Calculated properties

At the PBE+D3(BJ) level, TiSeS in P-3m1 shows an average DOS within approximately ±0.4 eV of the Fermi level of 0.297 states/eV per atom.

At the HSE06 level, iron diboride (FeB2) in Pnma (under biaxial strain of +2% in the (010) plane, other dimensions fixed) shows a computed energy gap of 1.14 eV.

According to r²SCAN, LiBeB in P21/m has a volumetric mass density of 1.40 g/cm^3, a cohesive energy of 3.99 eV per atom and a total density of states (TDOS) at EF of 0.10 per eV per atom.

In the lab, Ga2O3 (alpha, corundum, R-3c) shows a static permittivity of 12.14 (film, in the basal plane, 300 K, infrared ellipsometry with LST relation). At the r²SCAN level, alpha-gallium(III) oxide in R-3c shows a static dielectric constant ε0 of 14.1.

In experiments on HgSe (zinc blende, F-43m), the hole mass is 0.78 m_e (single value). At the r²SCAN+rVV10 level, cinnabar-type HgSe in P3221 shows a mh* along the heaviest direction of 3.41 mₑ, an energy separation to the next band at the valence band maximum of 0.16 eV, a minimum interband spacing to the next-higher band over near-edge electron states of 1.88 eV, a smallest energy separation to the next band among states near the valence band maximum of 0.00 eV, an abs(Ec↑ − Ec↓) of 0.00 eV and a magnitude of the exchange splitting of the valence band edge of 0.00 eV.

According to PET-MAD-S 1.6 (machine-learned potential), W2MoGeSi5 in I4mm has a lowest optical phonon frequency at Γ (imaginary shown as negative) of 109.7 1/cm.

According to LDA, the (0001) surface of hcp Fe in P63/mmc (15.4 Å film) (remark: doubtful) has an average DOS within approximately ±0.2 eV of the Fermi level of 1.418 states/eV per atom.

At the HSE06 level, rubidium tetrabromopalladate (Rb2PdBr4) in Cmce shows a computed Eg (direct) of 1.32 eV.

According to r²SCAN, In2AlHTe4 in Cm has a net magnetic moment μ of 0.00 μB/atom.

At the r²SCAN+rVV10 level, Sr2Ca2SbBr5 in Immm shows a volumetric mass density of 3.93 g/cm^3, a decomposition energy (negative if stable) of 24 meV per atom and a cohesive energy of 3.95 eV per atom.

In the lab, Fe2TiO4 (Fd-3m) shows a band gap of 2.12 eV. According to r²SCAN+U, iron orthotitanate (Fe2TiO4) in Imma has a computed Eg (direct) of 0.92 eV.

At the LDA level, ordered Sr0.5Ca0.5S in P4/mmm shows a Debye temperature (elastic) of 398.0 K.

According to r²SCAN, AlNbV2O9 in C2/m has a computed energy gap of 1.60 eV.

At the r²SCAN level, CaZnSi(0001) in P63/mmc shows a vacuum work function of 1.56 eV.

At the PBEsol level, double perovskite Ba2MgWO6 in Fm-3m shows a lowest optical phonon frequency at Γ (imaginary shown as negative) of 117.5 1/cm, a κl,avg (300 K) of 6.220 W m-1 K-1 and a lattice thermal conductivity (κxx + κyy + κzz)/3 at 300 K with one isotope per element of 6.290 W m-1 K-1.

At the LAK level, WMoS3Te in P3m1 shows a computed maximum bandgap in the neighbourhood of the Fermi energy of 0.236 eV and a computed E_LUMO − E_HOMO of 0.236 eV.